Co2CrMgB4 (Pmmm); rVV10; mean atomic volume: 9.1 A^3/atom
BiAu2Ag2 (C2/m); r²SCAN; mean atomic volume: 19.8 A^3/atom
LiReO3 (Pnna); r²SCAN; mean atomic volume: 9.7 A^3/atom
LiAsF6 (Fm-3m); GGA-PBEsol; mean atomic volume: 13.6 A^3/atom
C5H6N4O (P2_1); HSE06+D3; mean atomic volume: 9.0 A^3/atom; vs observed: volume 9.37 Å³/atom (295 K, diffraction)
Sc3Ir2Cd3 (P-62m); r2SCAN+SOC; mean atomic volume: 19.4 A^3/atom
BaNiInO4 (P31c); r2SCAN+U; mean atomic volume: 13.2 A^3/atom
In3PTe3 (Pmn2_1); r²SCAN; mean atomic volume: 33.5 A^3/atom